Computed values

Hg<sub>2</sub>Ge<sub>2</sub>AsP<sub>3</sub> (C2), at a temperature of 300 K; r²SCAN; lattice thermal conductivity 1.9 W/mK; lattice thermal conductivity without isotope scattering 2.0 W/mK; phonon thermal conductivity κ<sub>ph</sub> in grains of size 100 nm 1.1 W/mK; phonon thermal diffusivity 1.2 mm²/s; constant-volume volumetric heat capacity ρc_v 1.63 MJ/(m³ K); heat-capacity-weighted anharmonic linewidth (% of frequency) 1.5
Hf2ON2 (I4/mmm), at 600 K; r²SCAN; lattice thermal conductivity 12 W/mK; lattice thermal conductivity without isotope scattering 12 W/mK; phonon thermal conductivity κ<sub>ph</sub> in grains of size 100 nm 7.5 W/mK; phonon thermal diffusivity 5.4 mm²/s; constant-volume volumetric heat capacity ρc_v 2.20 MJ/(m³ K); heat-capacity-weighted anharmonic linewidth (% of frequency) 3.1
Mg<sub>2</sub>OS (Pmmn), at a temperature of 600 K; r²SCAN; lattice contribution to the thermal conductivity parallel to a 3.8 W/mK; lattice contribution to the b-axis thermal conductivity 6.2 W/mK; κ<sub>ph</sub> ∥ c 3.1 W/mK
KYW2O8 (C2/c), at 300 K; r²SCAN; lattice contribution to the thermal conductivity parallel to a 2.3 W/mK; lattice contribution to the b-axis thermal conductivity 2.1 W/mK; κ<sub>ph</sub> ∥ c 3.2 W/mK; vs observed: thermal conductivity = 3.3 W/(m K) (295 K)
Sr<sub>3</sub>Ge<sub>2</sub>O<sub>7</sub> (I4/mmm), at a temperature of 300 K; r²SCAN; lattice thermal conductivity 7.8 W/mK; lattice thermal conductivity without isotope scattering 7.8 W/mK; phonon thermal conductivity κ<sub>ph</sub> in grains of size 100 nm 5.3 W/mK; phonon thermal diffusivity 2.8 mm²/s; constant-volume volumetric heat capacity ρc_v 2.74 MJ/(m³ K); heat-capacity-weighted anharmonic linewidth (% of frequency) 2.5
Mg<sub>4</sub>TeSe<sub>2</sub>S (P-4m2), at a temperature of 600 K; r2SCAN+rVV10; lattice thermal conductivity 4.3 W/mK; lattice thermal conductivity without isotope scattering 4.4 W/mK; phonon thermal conductivity κ<sub>ph</sub> in grains of size 100 nm 2.9 W/mK; phonon thermal diffusivity 2.8 mm²/s; constant-volume volumetric heat capacity ρc_v 1.51 MJ/(m³ K); heat-capacity-weighted anharmonic linewidth (% of frequency) 2.3
Cs<sub>3</sub>P<sub>6</sub>N<sub>11</sub> (P4<sub>1</sub>32), at a temperature of 300 K; r²SCAN; lattice thermal conductivity 3.1 W/mK; lattice thermal conductivity without isotope scattering 3.1 W/mK; phonon thermal conductivity κ<sub>ph</sub> in grains of size 100 nm 2.2 W/mK; phonon thermal diffusivity 1.9 mm²/s; constant-volume volumetric heat capacity ρc_v 1.63 MJ/(m³ K); heat-capacity-weighted anharmonic linewidth (% of frequency) 0.73
orthorhombic zinc silicon nitride, at a temperature of 300 K; r²SCAN; lattice contribution to the thermal conductivity parallel to a 50 W/mK; lattice contribution to the b-axis thermal conductivity 52 W/mK; κ<sub>ph</sub> ∥ c 60 W/mK
Ag<sub>3</sub>NbTe<sub>2</sub>S<sub>2</sub> (Cmm2), at a temperature of 300 K; r2SCAN+rVV10; lattice thermal conductivity 2.1 W/mK; lattice thermal conductivity without isotope scattering 2.1 W/mK; phonon thermal conductivity κ<sub>ph</sub> in grains of size 100 nm 1.1 W/mK; phonon thermal diffusivity 1.5 mm²/s; constant-volume volumetric heat capacity ρc_v 1.34 MJ/(m³ K); heat-capacity-weighted anharmonic linewidth (% of frequency) 3.1
La<sub>6</sub>NiGe<sub>2</sub>S<sub>14</sub> (P3), at a temperature of 300 K; r²SCAN; lattice contribution to the thermal conductivity parallel to a 1.4 W/mK; lattice contribution to the b-axis thermal conductivity 1.4 W/mK; κ<sub>ph</sub> ∥ c 1.9 W/mK
potassium monophosphide (KP) (P2<sub>1</sub>2<sub>1</sub>2<sub>1</sub>), at a temperature of 300 K; r2SCAN+rVV10; lattice thermal conductivity 1.2 W/mK; lattice thermal conductivity without isotope scattering 1.2 W/mK; phonon thermal conductivity κ<sub>ph</sub> in grains of size 100 nm 0.99 W/mK; phonon thermal diffusivity 0.83 mm²/s; constant-volume volumetric heat capacity ρc_v 1.41 MJ/(m³ K); heat-capacity-weighted anharmonic linewidth (% of frequency) 3.0
MgHgSe<sub>2</sub> (P-4m2), at a temperature of 300 K; r2SCAN+rVV10; lattice thermal conductivity 1.2 W/mK; lattice thermal conductivity without isotope scattering 1.3 W/mK; phonon thermal conductivity κ<sub>ph</sub> in grains of size 100 nm 1.0 W/mK; phonon thermal diffusivity 0.87 mm²/s; constant-volume volumetric heat capacity ρc_v 1.43 MJ/(m³ K); heat-capacity-weighted anharmonic linewidth (% of frequency) 6.6
β-Y<sub>2</sub>NCl<sub>3</sub>, at a temperature of 600 K; r²SCAN; lattice thermal conductivity 2.1 W/mK; lattice thermal conductivity without isotope scattering 2.1 W/mK; phonon thermal conductivity κ<sub>ph</sub> in grains of size 100 nm 1.7 W/mK; phonon thermal diffusivity 1.2 mm²/s; constant-volume volumetric heat capacity ρc_v 1.74 MJ/(m³ K); heat-capacity-weighted anharmonic linewidth (% of frequency) 4.0
InAlF<sub>6</sub> (R-3), at a temperature of 600 K; r²SCAN; lattice contribution to the thermal conductivity parallel to a 2.8 W/mK; lattice contribution to the b-axis thermal conductivity 2.8 W/mK; κ<sub>ph</sub> ∥ c 3.8 W/mK
double perovskite La<sub>2</sub>MgSnO<sub>6</sub>, at a temperature of 300 K; r²SCAN; lattice contribution to the thermal conductivity parallel to a 5.0 W/mK; lattice contribution to the b-axis thermal conductivity 4.2 W/mK; κ<sub>ph</sub> ∥ c 4.8 W/mK
BaTm2S4 (Pnma), at 600 K; r2SCAN+rVV10; lattice contribution to the thermal conductivity parallel to a 1.6 W/mK; lattice contribution to the b-axis thermal conductivity 2.9 W/mK; κ<sub>ph</sub> ∥ c 1.6 W/mK